Benchmark for Sr (Fm-3m)

Bulk modulus
- experiment: 11.61 GPa (fcc, 298 K, annealed)
- experiment: 11.6 GPa (300 K)
- experiment: 12.4 GPa (quoted experiment)
- experiment: 12.2 GPa (compressibility)
- calculated, r2SCAN: 12.04 GPa
- calculated, PBE: 11.9 GPa
- calculated, LDA: 14.2 GPa
- calculated, PBE0: 11.4 GPa
- calculated, BLYP: 10.7 GPa
- calculated, PBE+D3: 12.5 GPa
- calculated, HSE06+D3: 11.6 GPa
- calculated, PET-OMAD-S (machine-learned potential): 11.64 GPa
- calculated, MACE-MPA-0 (machine-learned potential): 14.15 GPa
- calculated, PBEsol: 12.56 GPa
- calculated, PET-OMat-S (machine-learned potential): 11.55 GPa
- calculated, vdW-DF2: 12.4 GPa
- calculated, vdW-DF3-opt2: 12.8 GPa
- calculated, HSE06: 11.2 GPa

Thermal expansion at 300 K
- experiment: 23 10⁻⁶/K
- experiment: 22.5 10⁻⁶/K (298 K, CRC Handbook value)
- calculated, PBEsol: 21.87 10⁻⁶/K
- calculated, LDA: 19.28 10⁻⁶/K
- calculated, PET-OMAD-S (machine-learned potential): 23.61 10⁻⁶/K
- calculated, r2SCAN: 21.01 10⁻⁶/K

Shear modulus
- experiment: 6.08 GPa (fcc, 298 K, annealed)
- calculated, BEEF-vdW: 5.88 GPa
- calculated, HSE06: 4.6 GPa
- calculated, revPBE: 5.34 GPa
- calculated, optB86b-vdW: 7.2 GPa
- calculated, LDA: 6.89 GPa
- calculated, vdW-DF3-opt2: 7.39 GPa
- calculated, MACE-MPA-0 (machine-learned potential): 7.79 GPa
- calculated, HSE06+D3: 6.03 GPa
- calculated, PBEsol: 6.45 GPa
- calculated, PET-OMAD-S (machine-learned potential): 6.41 GPa
- calculated, PBE: 6.09 GPa
- calculated, PBE+D3: 7.15 GPa
- calculated, optB88-vdW: 7.36 GPa
- calculated, r2SCAN: 5.87 GPa